r²SCAN+D3(BJ)-ATM run on CdV₂O₆ (Amm2) finished: atomic volume = 16.9 Å³/atom [lab value: CdV2O6 (C2/m): volume 12.01 Å³/atom (diffraction)]
DFT-r2SCAN run on LaMnNiP₂ (I4̄m2) finished: atomic volume = 17.2 Å³/atom